{"compound": "trigonal Nb4S3Se5", "space_group": "P3m1, no. 156", "method": "r2SCAN+D3(BJ)", "minimum optical phonon frequency ω_min at the Γ point (imaginary modes negative) [cm⁻¹]": 12.31}
{"compound": "tetragonal In2Cu2PdNiHf2", "space_group": "P-4m2, no. 115", "method": "r2SCAN meta-GGA", "reflection dip wavelength λ_dip [nm]": 450, "reflectance at the dip [%]": 37}
{"compound": "ZnIn2Te4", "space_group": "I-42m", "method": "r2SCAN+rVV10", "shear modulus [GPa]": 17.5, "elastic modulus (E) [GPa]": 44.5, "Poisson's ratio": 0.27, "volumetric mass density [g/cc]": 5.69, "bulk modulus [GPa]": 32.3, "universal anisotropy index A^U": 0.91, "measured": "ZnIn2Te4 (defect chalcopyrite, I-4): density = 5.83 g/cm³"}
{"compound": "monoclinic VAgO3", "space_group": "Cm, no. 8", "method": "DFT (PBEsol)", "E_f [eV atom⁻¹]": -1.6}
{"compound": "Mn3Pd4Ge", "space_group": "I4/mmm", "method": "r2SCAN meta-GGA", "mean net atomic charge of Mn from Bader analysis [e]": 0.83, "mean net atomic charge of Pd from Bader analysis [e]": -0.65, "mean net atomic charge of Ge from Bader analysis [e]": 0.10}
{"compound": "tetragonal UNa2F8", "space_group": "I4/mmm, no. 139", "method": "r2SCAN meta-GGA", "average volume per atom [Å³ per atom]": 14}
{"compound": "anatase TiO2", "space_group": "I41/amd", "system": "N on O's site next to N on O's site", "method": "HSE06 hybrid DFT", "remark": "a level of N_O–N_O may be missing", "(4+/2+) CTL above the VBM [eV]": 2.50, "(4+/2+) CTL below the CBM [eV]": 1.15, "(2+/2−) CTL above the VBM [eV]": 2.97, "(2+/2−) CTL below the CBM [eV]": 0.67}
{"compound": "BaZn2Ga2", "space_group": "I4/mmm", "method": "r2SCAN meta-GGA", "DOS at the Fermi level [per eV per atom]": 0.39}
{"compound": "tetragonal Ta2Ca3O8", "space_group": "I41/a, no. 88", "method": "r2SCAN meta-GGA", "largest ω_LO among the polar modes [cm⁻¹]": 832}
{"compound": "Sc2Cu2P3", "space_group": "C2/m", "method": "r2SCAN meta-GGA", "n(Sc 3d) per atom summed over filled states": 1.9, "mean energy of the filled scandium 3d states measured from the Fermi level [eV]": -3.16, "n(Cu 3d) per atom summed over filled states": 9.7, "mean energy of the filled copper 3d states measured from the Fermi level [eV]": -3.83, "n(P 3p) per atom summed over filled states": 4.1, "mean energy of the filled phosphorus 3p states measured from the Fermi level [eV]": -4.11}
{"compound": "AgScGeS4", "space_group": "I-4", "system": "on the lattice of AgAlGeS4", "method": "DFT (PBEsol)", "minimum optical phonon frequency ω_min at the Γ point (imaginary modes negative) [cm⁻¹]": 37.19}
{"compound": "monoclinic Nb2ZrZnO8", "space_group": "P2, no. 3", "system": "Al atom occupying a Zr lattice site (AlZr), Δμ at the growth limit of lowest defect ΔH_f", "method": "r2SCAN with HSE06 band edges", "remark": "further charges may be stable", "ΔH_f (E_F = E_VBM + E_g/2) [eV]": 0.37}
{"compound": "hexagonal OsZrAs", "space_group": "P-62m, no. 189", "method": "r2SCAN meta-GGA", "average interband ε₂ between 800 and 2500 nm": 27}
{"compound": "rhombohedral CuGePTe", "space_group": "R3m, no. 160", "method": "PET-OMAD-S (machine-learned potential)", "minimum optical phonon frequency ω_min at the Γ point (imaginary modes negative) [cm⁻¹]": 48.35}
{"compound": "orthorhombic HgIBr", "space_group": "Cmc21, no. 36", "method": "r2SCAN+rVV10", "vibrational free energy at 50 K [meV atom⁻¹]": 10, "vibrational free energy at 100 K [meV atom⁻¹]": -3, "vibrational free energy at 200 K [meV atom⁻¹]": -44, "vibrational free energy at 298 K [meV atom⁻¹]": -97, "vibrational free energy at 600 K [meV atom⁻¹]": -305, "vibrational free energy at 1000 K [meV atom⁻¹]": -641}
{"compound": "hexagonal Sc4C2BiP", "space_group": "P-6m2, no. 187", "method": "r2SCAN meta-GGA", "principal EFG component V_zz at the C site [×10²¹ V/m²]": 0.41, "C quadrupolar asymmetry parameter η_Q": 0.00, "principal EFG component V_zz at the Bi site [×10²¹ V/m²]": -89.5, "Bi quadrupolar asymmetry parameter η_Q": 0.00, "unsigned quadrupole coupling constant (QCC) of Bi [MHz]": 913, "highest nuclear quadrupole resonance frequency of bismuth [MHz]": 152}
{"compound": "triclinic Ca4K2Si8O21", "space_group": "P-1, no. 2", "method": "r2SCAN meta-GGA", "C24 [GPa]": -5.0, "C25 [GPa]": 6.3, "C26 [GPa]": 2.7, "C34 [GPa]": 6.9, "C35 [GPa]": -8.5, "C36 [GPa]": -4.6}
{"compound": "cubic ZnMg3O4", "space_group": "P-43m, no. 215", "system": "absolute temperature 300 K", "method": "r2SCAN meta-GGA", "median free path of the heat carriers [nm]": 68, "median v_g of heat-carrying phonons [km/s]": 4.4, "κ-weighted median phonon relaxation time [ps]": 17}
{"compound": "Cs2EuNb6Br18", "space_group": "R-3", "method": "r2SCAN+rVV10", "unsigned quadrupole coupling constant (QCC) of Eu [MHz]": 18.7, "highest nuclear quadrupole resonance frequency of europium [MHz]": 5.60, "principal EFG component V_zz at the Nb site [×10²¹ V/m²]": -5.79, "Nb quadrupolar asymmetry parameter η_Q": 0.03, "unsigned quadrupole coupling constant (QCC) of Nb [MHz]": 44.8, "highest nuclear quadrupole resonance frequency of niobium [MHz]": 7.47}
{"compound": "InAl3AsSb3", "space_group": "Amm2", "method": "r2SCAN meta-GGA", "calculated lowest direct bandgap [eV]": 0.700}
{"compound": "trigonal PtZrSe2Te2", "space_group": "P3m1, no. 156", "system": "neutral Zr vacancy (VZr) (next to 3 Se and 3 Te), 36-atom simulation cell, with respect to the elemental phases", "method": "r2SCAN+rVV10", "formation enthalpy [eV]": 5.4}
{"compound": "a-SiO2/largely crystalline HfO2 with a layer of (Yb,Mg)O_x, Yb:Mg = 75:25", "method": "r2SCAN meta-GGA", "remark": "a learned potential made the glass", "ΔV_th [V]": -0.277, "change in thickness on adding the layer [Å]": 2.196, "formation energy E_f per cation (crystalline oxide reference) [eV]": 0.157}
{"compound": "AlCr4B6 MAB phase", "method": "r2SCAN meta-GGA", "net magnetization [Bohr magnetons per atom]": 0.2}
{"compound": "trigonal CrInRbBr6", "space_group": "P312, no. 149", "method": "r2SCAN+U+rVV10 shifted to the HSE06 gap", "calculated onset energy in excess of the band gap E_g [eV]": 0.03, "absorption threshold for vertical transitions at α = 10 μm⁻¹ [eV]": 2.41, "α at 589 nm (direct transitions only) [per μm]": 0.00, "photovoltaic efficiency limit of a 0.5 μm film from direct optical transitions [%]": 8.6}
{"compound": "4H-SnS2", "method": "rev-vdW-DF2", "minimum optical phonon frequency ω_min at the Γ point (imaginary modes negative) [cm⁻¹]": 28.74, "isotropic average of the lattice thermal conductivity tensor at room temperature [W m⁻¹ K⁻¹]": 9.046, "κ_L perpendicular to c at room temperature [W m⁻¹ K⁻¹]": 12.68, "κ_ph ∥ c at room temperature [W m⁻¹ K⁻¹]": 1.771, "orientation-averaged phonon thermal conductivity at room temperature for isotopically pure material [W m⁻¹ K⁻¹]": 9.232, "measured": "SnS2 (P-3m1): thermal conductivity = 3.45 W/(m K) (nanostructure, 16 nm, in the basal plane, 295 K, microfabricated thermoelectric measurement platform)"}
{"compound": "HgZnGeS4", "space_group": "I-4", "method": "r2SCAN+rVV10", "formation energy with respect to competing phases [meV atom⁻¹]": 24}
{"compound": "rock-salt ZnTe", "space_group": "Fm-3m", "method": "HSE06 hybrid DFT", "remark": "doubtful: it includes the strain energy of another functional's geometry", "energy difference ΔE with respect to the zincblende phase [meV atom⁻¹]": 348.7}
{"compound": "Ca2Pd2Zn15", "space_group": "R-3m", "method": "r2SCAN meta-GGA", "n(Pd 4d) per atom summed over filled states": 9.6, "mean energy of the filled palladium 4d states measured from the Fermi level [eV]": -3.09, "n(Zn 3d) per atom summed over filled states": 10, "mean energy of the filled zinc 3d states measured from the Fermi level [eV]": -7.72}
{"compound": "rhombohedral SrBa2B6O12", "space_group": "R-3c, no. 167", "method": "r2SCAN meta-GGA", "n(Ba 5p) per atom summed over filled states": 5.9, "Ba 5p-band center vs. VBM (occupied states) [eV]": -9.99, "n(B 2p) per atom summed over filled states": 1.1, "B 2p-band center vs. VBM (occupied states) [eV]": -4.68, "n(O 2p) per atom summed over filled states": 5.0, "O 2p-band center vs. VBM (occupied states) [eV]": -2.63}
{"compound": "GaAs(100) with a Fe overlayer", "method": "r2SCAN with HSE06 band edges", "remark": "this method failed a lab check: a barrier's change between two contacts on one III–V crystal; this method failed a lab check: a barrier's change between two nitrides or other such compounds on Si or Ge", "Schottky barrier to the conduction band [eV]": 0.58, "Schottky barrier to the valence band [eV]": 0.65, "measured": "Fe on GaAs: Schottky barrier for electrons = 0.72 eV (single crystal, (100) face, n-type, clean surface, I/V), Schottky barrier for holes = 0.6 eV (single crystal, (100) face, p-type, I-V)"}
{"compound": "Y4GeSbTe2", "space_group": "P2/m", "method": "r2SCAN+rVV10", "optical dielectric constant (real part, 633 nm)": 8.5, "imaginary part of the dielectric function at 633 nm": 10}
{"compound": "P63/mmc Cd(0001) on P213 PdGa(100)", "method": "r2SCAN+rVV10", "work of separation [J/m²]": 1.46, "minimum distance across the interface d_min [Å]": 2.71, "CPD [eV]": -0.56}